Task: estimate the DFT-r2SCAN result for the (0001) surface of Mg3Nb6O11 [P-3m1] (ending in Mg over Mg and 3 O and, on the other side, ending in Mg over 3 O).
Answer: averaged surface energy E_surf 1.65 J/m^2 and azimuthally averaged mean surface stress (tensile > 0) -1.3 N/m

Task: estimate the r2SCAN+rVV10 with HSE06 band edges result for a native S interstitial in AsSF [P21/m] (remark: further charges may be stable).
Answer: (0/2+) CTL above the VBM 0.11 eV, (0/2+) CTL below the CBM 3.33 eV, (2−/0) CTL above the VBM 2.52 eV and (2−/0) CTL below the CBM 0.93 eV

Task: estimate the DFT-r2SCAN result for SnAuSc2 [I4/mmm].
Answer: reflectivity at 450 nm 45 %, reflectivity at 550 nm 38 %, reflectivity at 633 nm 36 % and reflectivity at 650 nm 37 %

Task: estimate the r2SCAN+D3(BJ)-ATM result for GaTlCl3F3 [P1] (remark: doubtful: it includes the strain energy of another functional's geometry).
Answer: E_f -1.72 eV per atom

Task: estimate the rev-vdW-DF2 result for rock-salt CdO (biaxially strained by -2.25% in the (110) plane, cell otherwise fixed) (remark: without LO-TO splitting).
Answer: maximum zone-center phonon frequency (no LO-TO splitting) 316 cm^-1
Experimentally, unstrained CdO (rocksalt, Fm-3m) has a highest zone-centre phonon of 262 cm⁻¹ (infrared measurements).

Q: What does DFT-r2SCAN give for Co2Ni3Te8 [C2/m]?
A: The electron occupation of the 5p subshell per tellurium atom is 4.2 and the mean energy of the filled tellurium 5p states measured from the Fermi level is -3.54 eV.

Task: estimate the DFT (LDA) result for CoAuPd4Sn6 [P-3m1] (remark: doubtful: it includes the strain energy of another functional's geometry).
Answer: E_f -0.43 eV per atom

Q: What does r2SCAN+U give for NpNa2RbI6 [R3]?
A: The fully spin-polarised energy range at the top of the valence band is 0.69 eV and the energy separation between the spin-up and spin-down conduction band minima is 0.82 eV.

Task: estimate the r2SCAN+D3(BJ) result for Bi4Se3 [R-3m] (keeping the Sb4Se3 lattice).
Answer: wavenumber of the lowest-lying optical phonon at the Brillouin zone centre (negative if imaginary) 19.61 cm^-1

Q: What does DFT-r2SCAN give for ScTiN [P-6m2] (on the lattice of ScZrN) (remark: without LO-TO splitting)?
A: The maximum zone-center phonon frequency (no LO-TO splitting) is 534 cm^-1.

Task: estimate the DFT-HSE06 result for Ni on the In site in melt-quenched amorphous O-In (40 at.% In, balance O) (remark: this method missed its lab check; a learned potential made the glass).
Answer: trap level σ over sites (vertical transition -1 → 0, energies from Ev) 0.19 eV

Task: estimate the HSE06 + spin-orbit coupling result for hole-type charge carriers in C3H4KN7O [P21] (remark: The holes are so heavy that they may hop rather than move in bands, which the calculation assumes).
Answer: absolute Seebeck coefficient S(T = 600 K) at doping level N = 1e+18 cm⁻³ 775 uV/K, absolute Seebeck coefficient S(T = 600 K) at doping level N = 1e+19 cm⁻³ 576 uV/K, absolute Seebeck coefficient S(T = 600 K) at doping level N = 1e+20 cm⁻³ 378 uV/K and absolute Seebeck coefficient S(T = 600 K) at doping level N = 1e+21 cm⁻³ 178 uV/K

Task: estimate the DFT-r2SCAN result for SnTiAg2S4 [Pmn21].
Answer: bulk modulus K 40 GPa

Q: What does r2SCAN with HSE06 band edges give for B on Si's site in SrCaSi [Pnma] (in the growth that favours it most) (remark: further charges may be stable)?
A: The energy of defect formation with the Fermi level at the gap centre is 2.06 eV.

Task: estimate the DFT-r2SCAN result for ScZr3Co8 [R3m] (remark: doubtful: a missing or small moment may come from starting with too little spin, or none).
Answer: DOS within ~0.4 eV of EF 1.204 states/eV per atom

Task: estimate the DFT-r2SCAN result for In9Sr3Ge2 [Immm].
Answer: Vzz at the Ge nucleus 8.69 ×10²¹ V/m², quadrupole asymmetry parameter for germanium 0.48, magnitude of e²qQ/h at the Ge site 41.2 MHz and maximum germanium nuclear quadrupole resonance (NQR) frequency 6.73 MHz